Computed values

SrCaSc2Sb2O2 in Pmm2, orthorhombic by MACE-MPA-0 (machine-learned potential) => volume 25.0 Å³ per atom
Zr6SnPb in P-3m1, trigonal, m/n superlattice, m = 2, n = 2 by PET-OMat-S (machine-learned potential) => volume 22.6 Å³ per atom
SrMgZn2H4F4 in Cmmm by PBEsol => volume 11.9 Å³ per atom
Zr2AsS2 in R-3m, rhombohedral by r2SCAN+rVV10 => volume 21.8 Å³ per atom
YIr2B in P6_222, hexagonal by r2SCAN => volume 15.7 Å³ per atom
2H-SiC in P63mc, started as wurtzite by PBEsol+D3(BJ) => volume 10.2 Å³ per atom [experiment: volume 10.34 Å³/atom (diffraction)]
Lu13Ni6In in R-3m, rhombohedral by r2SCAN => volume 22.0 Å³ per atom
Ag3TaSSe3 in R3m, rhombohedral by r2SCAN+D3(BJ)-ATM => volume 28.8 Å³ per atom
HfGa2Al3 in P-4m2, tetragonal by r2SCAN+SOC => volume 17.7 Å³ per atom
MgTiN2 in Pmma, orthorhombic, spin-restricted by r2SCAN => volume 11.4 Å³ per atom
Ta2Nb2MoP5 in P-6m2, hexagonal, uniaxially strained by -2.25% along [11-20] by r2SCAN => volume 15.4 Å³ per atom
CsAu3Ga2 in Pnma by r2SCAN => volume 22.9 Å³ per atom [experiment: volume 22.58 Å³/atom (293 K, diffraction)]
CaY2Ag6 in P6/mmm, hexagonal by PET-OMat-S (machine-learned potential) => volume 22.8 Å³ per atom
AgSbOS in Pbcm, orthorhombic by r2SCAN => volume 19.0 Å³ per atom
BaPdO2 in Cmcm, orthorhombic by r2SCAN => volume 17.4 Å³ per atom
BaSr2InGaSn2 in Imm2, orthorhombic by PBEsol => volume 32.9 Å³ per atom
CaMnAgP in P4/nmm, tetragonal by r2SCAN => volume 20.0 Å³ per atom
KNaGa2I4 in P2/m, monoclinic by r2SCAN+rVV10 => volume 36.7 Å³ per atom
AcCrOsO6 in P312 by r2SCAN+U => volume 13.8 Å³ per atom
Al4CO4 in Cmc2_1, orthorhombic, uniaxially strained by +1% along [100] by PBEsol => volume 12.5 Å³ per atom [experiment: unstrained Al4CO4 (Cmc21): volume 12.46 Å³/atom (diffraction)]
WNbGeSi3 in P4/mmm by PET-OMAD-S (machine-learned potential) => volume 14.2 Å³ per atom
Pd6SnSb2 in P-62m by r2SCAN => volume 17.2 Å³ per atom
MnIr7 in Fm-3m by r2SCAN => volume 14.1 Å³ per atom
CsCdAlCl6 in P312, trigonal by r2SCAN+rVV10 => volume 30.9 Å³ per atom
CaCu2Sb2 in I4/mmm by r2SCAN => volume 22.0 Å³ per atom
Ca2NiO4 in I4/mmm, tetragonal, AFM, alternating (001) planes by r2SCAN => volume 11.4 Å³ per atom
SnMoO4 in I4_1/a, tetragonal by r2SCAN => volume 14.2 Å³ per atom
LuH2I in R-3m, rhombohedral by optB88-vdW => volume 16.7 Å³ per atom
KFeVS3 in P2_1/m, monoclinic by r2SCAN => volume 20.8 Å³ per atom
La2FeIr4P3 in P-4m2, tetragonal by r2SCAN => volume 17.0 Å³ per atom
Y4SiGeTe2 in Cmmm, orthorhombic by PBEsol => volume 26.1 Å³ per atom
CoCu3Al in I4mm, tetragonal by PBEsol => volume 11.7 Å³ per atom